{"compound": "θ-Al2O3", "space_group": "C2/m", "method": "GGA-PBEsol", "lattice parameter a [Å]": 11.81, "unit-cell parameter b [Å]": 2.919, "unit-cell parameter c [Å]": 5.635, "lab value": "a = 11.795, b = 2.91, c = 5.621 Å (powder, diffraction structure refinement, on the paper's own axes)"}
{"compound": "MgGa2O4", "space_group": "R3m", "method": "r²SCAN", "remark": "signs depend on the cell's orientation", "purely electronic Pockels coefficient r33 [pm/V]": -0.53, "purely electronic Pockels coefficient r22 [pm/V]": -0.38, "purely electronic Pockels coefficient r51 [pm/V]": 0.16, "purely electronic Pockels coefficient r13 [pm/V]": 0.15}
{"compound": "Mg2Y3Al", "space_group": "P-3m1", "method": "GGA-PBEsol", "in-plane ρλ product [10⁻¹⁶ Ω m²]": 16.65, "ρ0λ along c [10⁻¹⁶ Ω m²]": 16.95, "Poisson's ratio from the Hill-averaged bulk and shear moduli": 0.252, "longitudinal sound velocity vl (polycrystalline) [km/s]": 4.950, "polycrystalline shear wave velocity [km/s]": 2.851, "Debye temperature ΘD from the average sound velocity [K]": 322.3}
{"compound": "Cu3(TeO3)Cl3", "space_group": "P-1", "method": "r2SCAN+U", "Te 5p orbital occupancy per atom": 1.9, "DOS-weighted average of E − E_VBM over occupied Te 5p states [eV]": -5.34, "Cl 3p orbital occupancy per atom": 5.6, "DOS-weighted average of E − E_VBM over occupied Cl 3p states [eV]": -2.94}
{"compound": "Fe2RhPt8", "space_group": "C2/m", "method": "r²SCAN", "magnetic polarization J [T]": 0.73, "Fermi-level spin polarization [%]": -18}
{"compound": "MgFe2O4", "space_group": "Cmcm", "method": "r2SCAN+U", "E_hull [meV/atom]": 100, "ρ [g/cm3]": 4.86, "lab value": "MgFe2O4 (spinel, Fd-3m): density 4.547 g/cm³ (X-ray)"}
{"compound": "V6Fe5Co", "space_group": "Immm", "method": "r²SCAN", "remark": "metallic, and in good metals electrons carry most of the heat", "Pugh's ductility index (B/G)": 1.46, "vl [km/s]": 5.87, "shear wave velocity [km/s]": 3.51, "average speed of sound [km/s]": 3.89, "Debye temperature TD [K]": 500, "lower limit of lattice thermal conductivity [W m⁻¹ K⁻¹]": 1.3}
{"compound": "Cd4TeSe3", "space_group": "R3m", "system": "F replacing Se (F(Se)), on the 3a site, fractional coordinates 0, 0, 0.06", "method": "HSE", "ε(0/1+) − Ev [eV]": 0.90, "Ec − ε(0/1+) [eV]": 0.01}
{"compound": "Cu in Ag at 900 K", "method": "r²SCAN", "free energy of solute segregation to grain boundaries [eV]": -0.227, "ΔE_seg (deepest site) [eV]": -0.310, "volume increase per atom of solute in solid solution [Å3]": -5.38}
{"compound": "Zn(0001)/SrMoO4(001) (scheelite type) interface", "method": "r2SCAN+rVV10", "remark": "this method failed a lab check: a work of adhesion's change between two substrates", "reversible work per unit area to separate the interface into two free surfaces [J/m²]": 0.40, "work of adhesion (capped at twice the metal surface energy) [J/m²]": 0.40, "wetting angle [°]": 108}
{"compound": "Si1−xGex (x = 0.90625)–Cd0.25Mg0.75S0.75Se0.25 heterointerface grown on GaAs(110)", "method": "HSE06+SOC", "valence band lineup (Si0.09375Ge0.90625 measured from Cd0.25Mg0.75S0.75Se0.25) [eV]": 2.49, "calculated band gap of Si0.09375Ge0.90625 [eV]": 0.745, "calculated band gap of Cd0.25Mg0.75S0.75Se0.25 [eV]": 3.32}
{"compound": "melt-quenched amorphous (PbO)0.541(Bi2O3)0.081(BaO)0.108(TeO2)0.27", "method": "r2SCAN with HSE06's shift", "remark": "a learned potential made the glass", "calculated Eg (Tauc) [eV]": 2.98, "refractive index n at λ = 633 nm": 2.263}
{"compound": "Mg3NiPd2", "space_group": "P4/mmm", "method": "r²SCAN", "Ni 3d orbital occupancy per atom": 9.1, "DOS-weighted average of E − EF over occupied Ni 3d states [eV]": -1.68, "Pd 4d orbital occupancy per atom": 9.6, "DOS-weighted average of E − EF over occupied Pd 4d states [eV]": -3.33}
{"compound": "Y2Rh3PtGa4", "space_group": "P-4m2", "method": "r²SCAN", "density of states at the Fermi energy including spin-orbit interaction [per eV per atom]": 0.45}
{"compound": "Ga5I4Br", "space_group": "I4", "method": "r2SCAN+SOC", "spin-splitting energy ΔE (VB) [meV]": 0.00, "linear spin-splitting coefficient for holes [eV Å]": 0.05, "SOC-induced conduction-band spin splitting [meV]": 0.00}
{"compound": "ScIrO4", "space_group": "P2_1/c", "system": "(001) face, 10.5 Å thick film", "method": "WC", "DOS within ~0.2 eV of EF [states/eV per atom]": 0.634}